NbGaSi (Cmcm) was studied in r2SCAN, where its electrons per atom (filled shells, Si 3p) equals 2.6 and its band centre from the Fermi level (filled shells, Si 3p) equals -4.52 eV. BaHfSe3 (Cmcm, No. 63) was studied in r2SCAN+rVV10, where its energy above hull equals 100 meV/atom, its cohesive energy equals 5.25 eV/atom, its density equals 6.28 g/cm³ and its formation energy with spin-orbit coupling equals -1.841 eV/atom. RuGa2 (Fddd) was studied in revTPSS, where its formation energy equals -0.50 eV/atom. Measurements on it find a formation enthalpy of -123 kJ/mol (powder, high-temperature direct synthesis calorimetry). K2OsO2Br2Cl2 (Fmmm) was studied in PBEsol, where its volume equals 24.9 Å³/atom. Within r2SCAN+U, TlCoInF6 (C2/m, No. 12) is found to have a calculated least direct gap of 3.18 eV and a calculated band gap with spin-orbit coupling of 2.87 eV. Ge3O4 (Pbam, No. 55) was studied in PBEsol, where its calculated band gap equals 1.53 eV. Within r2SCAN+rVV10 shifted to the HSE06 gap, NaLi2AsI6 (R3) is found to have a refractive index at 589 nm (across c) of 2.68 and a refractive index at 589 nm (along c) of 2.66. Within r2SCAN, Y2Ni3AgSi4 (P-4m2, No. 115) is found to have a states at the Fermi level per eV per atom of its element (Y 4d) of 0.49, a states at the Fermi level per eV per atom of its element (Ni 3d) of 0.39, a states at the Fermi level per eV per atom of its element (Ag 4d) of 0.093 and a states at the Fermi level per eV per atom of its element (Si 3p) of 0.27. NaFeMo2O8 (C2/c, No. 15) (evaluated at temperature T = 300 K) was studied in r2SCAN+U, where its frequency below which heat is carried (50%) equals 58 cm-1 and its frequency below which heat is carried (90%) equals 320 cm-1. NbV3Pd12 (P4/mmm, No. 123) was studied in r2SCAN, where its electrons per atom (filled shells, Nb 4d) equals 4.0, its band centre from the Fermi level (filled shells, Nb 4d) equals -3.57 eV, its electrons per atom (filled shells, V 3d) equals 3.6, its band centre from the Fermi level (filled shells, V 3d) equals -1.92 eV, its electrons per atom (filled shells, Pd 4d) equals 9.3 and its band centre from the Fermi level (filled shells, Pd 4d) equals -3.32 eV. Within HSE06, a substitutional germanium impurity at the yttrium site adjacent to an oxygen interstitial in bixbyite Y2O3 is found to have a binding energy (positive if they attract) (between neutral defects) of 2.25 eV. Within PET-MAD-S 1.6 (machine-learned potential), stannite-type Cu2ZnGeTe4 is found to have a lowest optical phonon at the zone centre (negative if imaginary) of 59.90 cm⁻¹. Sr2Cu2FeAlO7 (Ima2) was studied in r2SCAN, where its mean spins with what they induce (Cu) equals 0.73 μB and its mean spins with what they induce (Fe) equals 4.76 μB. Bi3MnO6 (Cmc21, No. 36) was studied in r2SCAN+U, where its volume equals 14.9 Å³/atom. CrGaF6 (R-3, No. 148) was studied in HSE06, where its magnetic moment equals 0.38 μB/atom. PrPm5N6 (C2/m, No. 12) was studied in r2SCAN, where its electrons per atom (filled shells, Pr 5d) equals 1.5, its band centre from the valence band top (filled shells, Pr 5d) equals -1.78 eV, its electrons per atom (filled shells, Pm 5d) equals 1.5, its band centre from the valence band top (filled shells, Pm 5d) equals -1.76 eV, its electrons per atom (filled shells, N 2p) equals 4.1 and its band centre from the valence band top (filled shells, N 2p) equals -1.55 eV. Sr4Bi2S (I4/mmm, No. 139) was studied in r2SCAN+rVV10 shifted to the HSE06 gap, where its refractive index at 589 nm (across c) equals 3.56 and its refractive index at 589 nm (along c) equals 3.62. Within r2SCAN, germanium on a lattice site adjacent to oxygen on a lattice site in cubic diamond (C) is found to have a lowest energy found relative to the nearest pair (charge +2, 2.52 Å apart) of 1.74 eV, a lowest energy found relative to the nearest pair (charge +2, 2.95 Å apart) of 1.64 eV and a lowest energy found relative to the nearest pair (charge +2, 3.56 Å apart) of 1.93 eV. Within r2SCAN with spin–orbit coupling, PbSeO3 (P21/m, No. 11) is found to have a r2SCAN gap with the coupling of 3.15 eV. When it is measured, the band gap is 3.17 eV. Within r2SCAN, ordered La3Sn0.5Ge0.5 (P4/mmm, No. 123) (remark: metallic, and in good metals electrons carry most of the heat) is found to have a bulk over shear modulus of 1.91, a longitudinal sound speed of 3.32 km/s, a transverse sound speed of 1.84 km/s, a mean sound speed of 2.05 km/s, a Debye temperature of 195 K and a minimum lattice thermal conductivity of 0.40 W/(m K). Cu2MnV3(PO4)6 (P1, No. 1) was studied in HSE06, where its calculated least direct gap equals 0.08 eV. Within r2SCAN, FeCo (P-3m1) is found to have a states at the Fermi level per eV per atom of its element (Fe 3d) of 0.31 and a states at the Fermi level per eV per atom of its element (Co 3d) of 0.35. Within r2SCAN+rVV10, C17H15CuNO4 (P-1, No. 2) is found to have an electron density of states mass of 19 m_e, an effective density of conduction states at 300 K of 2e+21 per cm³, a distance to the next conduction band of its spin of 1.08 eV, a hole density of states mass of 19 m_e, an effective density of valence states at 300 K of 2.1e+21 per cm³ and a distance to the next valence band of its spin of 0.43 eV. RbTi2Br6 (C2/m, No. 12) was studied in r2SCAN+U+rVV10, where its electron effective mass equals 4.20 m_e. Within r2SCAN, RbHgF4 (C2/c) is found to have an electron effective mass of 22.00 m_e. Zn2AsCl (I-42d, No. 122) was studied in r2SCAN, where its hole mass (in the ab plane) equals 2.4 m_e and its hole mass (along c) equals 1.4 m_e. Within r2SCAN+rVV10, C17H14N2O4 (P-1, No. 2) is found to have a calculated band gap of 2.42 eV. Mg2Sn (110) covered by V3Ge (110) was studied in r2SCAN+rVV10, where its shortest distance across equals 2.71 Å and its interface dipole equals -0.10 eV. Within r2SCAN+rVV10, NaTl2InBr4 (P2/m, No. 10) is found to have a distance to the next valence band of 2.35 eV. SrMgAgAl2 (Imm2, No. 44) was studied in r2SCAN, where its calculated band gap equals 0.00 eV. Within r2SCAN+rVV10, PtRhTe2 (R3m) is found to have a states at the Fermi level of 0.54 per eV per atom. Within r2SCAN, Sc2ZrZn6 (P6/mmm, No. 191) is found to have a unscreened plasma energy of free electrons of 4.48 eV, a least unscreened plasma energy over polarisations of 3.70 eV, a lowest plasmon of 14.56 eV, a plasmonic quality −ε1/ε2 at 633 nm of 0.34, a sunlight absorbed by an opaque piece of 43 % and a daylight through a 10 nm film of 38 %.